Computed values

| compound | space group | case | theory | atomic volume [Å^3/atom] | expt. |
|---|---|---|---|---|---|
| Ga₂SeO₅ | Immm | - | r2SCAN+rVV10 | 11.2 | - |
| PbAg₂SiO₄ | I4̄ | under 4 GPa | PET-MAD-S 1.6 (machine-learned potential) | 13.9 | - |
| pseudobrookite-type TiSc₂O₅ | - | - | r2SCAN meta-GGA | 12.5 | - |
| Zn₄Ag₃MgCa₂ | P4̄m2 | - | r2SCAN meta-GGA | 20.4 | - |
| NiPt3Al8 | Pm-3m | - | r2SCAN+rVV10 | 16.5 | - |
| Tl₃Er | Pm3̄m | - | r2SCAN meta-GGA | 26.9 | volume 25.32 Å³/atom (diffraction) |
| AgSc₂ | I4/mmm | - | MACE-MPA-0 (machine-learned potential) | 22.3 | - |
| Al₅Ga₂Sc₄ | P2/m | - | r2SCAN meta-GGA | 18.6 | - |
| La2Ti3O9 | P-3c1 | - | r2SCAN meta-GGA | 12.5 | - |
| Al₃ScN₄ | P3m1 | +0.5% isotropic strain within the (0001) plane | DFT (PBEsol) | 11.4 | - |
| C₁₇H₁₃F₃O₅S | P1̄ | - | rVV10 | 10.1 | volume 10.85 Å³/atom (273 K, diffraction) |
| C₁₁H₁₁N₃O | P1̄ | - | r2SCAN+rVV10 | 9.2 | - |